Computed values

According to DFT (PBE), the (100) surface of Ni2GeSi (Pmn21) (5.1 Å film) has a density of electronic states g(E) within roughly 0.2 eV on either side of the Fermi level of 0.529 states/eV per atom.
According to WC, B2 RuAl (under an applied pressure of 2.5 GPa) has a density of electronic states g(E) within roughly 0.2 eV on either side of the Fermi level of 0.784 states/eV per atom and a mean Fermi speed of 5.620 10⁵ m/s.
At the DFT (r2SCAN) level, AuIn2 (Fm-3m) (under biaxial strain of -0.8% in the (001) plane) shows a density of electronic states g(E) within roughly 0.2 eV on either side of the Fermi level of 0.327 states/eV per atom, a mean Fermi speed of 12.13 10⁵ m/s, a total energy per atom referenced to zero strain of 0.184 meV per atom and an average in-plane stress (σxx + σyy)/2 (tensile > 0) of -0.402 GPa.
At the DFT (r2SCAN) level, TiGa3 (P4/mmm) (keeping the TiAl3 lattice) shows a density of electronic states g(E) within roughly 0.2 eV on either side of the Fermi level of 0.581 states/eV per atom, a mean Fermi speed of 5.026 10⁵ m/s, an isotropically averaged Drude plasma energy of 5.448 eV, an in-plane Drude plasma frequency of 5.464 eV, a Drude plasma energy ħω_p along the c axis of 5.417 eV and a ρ0λ averaged over transport directions of 9.861 10⁻¹⁶ Ω m².
According to DFT (r2SCAN), fluorite-type LaH2 (Fm-3m) (+1% biaxial strain in the (001) plane) has a density of electronic states g(E) within roughly 0.2 eV on either side of the Fermi level of 0.307 states/eV per atom, a mean Fermi speed of 5.300 10⁵ m/s, an isotropically averaged Drude plasma energy of 3.944 eV, an in-plane Drude plasma frequency of 3.904 eV, a Drude plasma energy ħω_p along the c axis of 4.023 eV and a ρ0λ averaged over transport directions of 17.46 10⁻¹⁶ Ω m². Measurements on LaH2 (Fm-3m) find a plasma energy of 3.88 eV (film, ellipsometry).
At the DFT (r2SCAN) level, the (10-10) face of Ni2In3 (P-3m1) (film thickness 11.3 Å) shows a density of electronic states g(E) within roughly 0.2 eV on either side of the Fermi level of 0.467 states/eV per atom.
At the DFT (PBEsol) level, TiGeSi (F222) (+0.5% biaxial strain in the (001) plane) shows a density of electronic states g(E) within roughly 0.2 eV on either side of the Fermi level of 0.358 states/eV per atom, a total energy per atom referenced to zero strain of 0.495 meV per atom and an average in-plane stress (σxx + σyy)/2 (tensile > 0) of 1.408 GPa.
At the optB88-vdW level, the (110) face of Hf2PtCu (P4/mmm) (film thickness 4.7 Å) shows a density of electronic states g(E) within roughly 0.2 eV on either side of the Fermi level of 1.319 states/eV per atom.
At the LAK level, VTa2C3 (P-3m1) shows a density of electronic states g(E) within roughly 0.2 eV on either side of the Fermi level of 0.399 states/eV per atom.
According to DFT (PBEsol), ordered MoGe0.5Si0.5 (Fm-3m) (keeping the Ru2GeSi lattice) has a density of electronic states g(E) within roughly 0.2 eV on either side of the Fermi level of 1.027 states/eV per atom, a mean Fermi speed of 4.787 10⁵ m/s, a maximum local spin moment of 0.000 μ_B, an isotropically averaged Drude plasma energy of 8.388 eV and a ρ0λ averaged over transport directions of 4.068 10⁻¹⁶ Ω m².
At the DFT (PBEsol) level, half-Heusler YAuPb shows a density of electronic states g(E) within roughly 0.2 eV on either side of the Fermi level of 0.081 states/eV per atom, an isotropic shear modulus μ (Hill approximation) of 38.05 GPa, a Hill-averaged Young's modulus of 98.80 GPa, a second-order elastic constant C11 of 125.6 GPa, a second-order elastic constant C12 of 59.66 GPa and a second-order elastic constant C44 of 41.88 GPa.
At the DFT (r2SCAN) level, ScAs (Fm-3m) (on the lattice of ScSb) shows a density of electronic states g(E) within roughly 0.2 eV on either side of the Fermi level of 0.088 states/eV per atom.
According to DFT (PBE), hcp Hf (P63/mmc) has a density of electronic states g(E) within roughly 0.2 eV on either side of the Fermi level of 0.794 states/eV per atom and a mean Fermi speed of 3.989 10⁵ m/s.
At the DFT (PBEsol) level, a (001) thin film of CdIn2 (approximately 8 Å thick, {111} in cubic notation) (remark: doubtful: the k-mesh, or the interpolation on it, may be too coarse) shows a density of electronic states g(E) within roughly 0.2 eV on either side of the Fermi level of 0.642 states/eV per atom.
At the PBE+D3(BJ) level, B2 MgAg (Pm-3m) shows a density of electronic states g(E) within roughly 0.2 eV on either side of the Fermi level of 0.277 states/eV per atom, a mean Fermi speed of 12.77 10⁵ m/s, an isotropically averaged Drude plasma energy of 8.574 eV and a ρ0λ averaged over transport directions of 9.004 10⁻¹⁶ Ω m².
According to DFT (PBEsol), MgY4ScRh2 (R-3m) has a density of electronic states g(E) within roughly 0.2 eV on either side of the Fermi level of 0.908 states/eV per atom.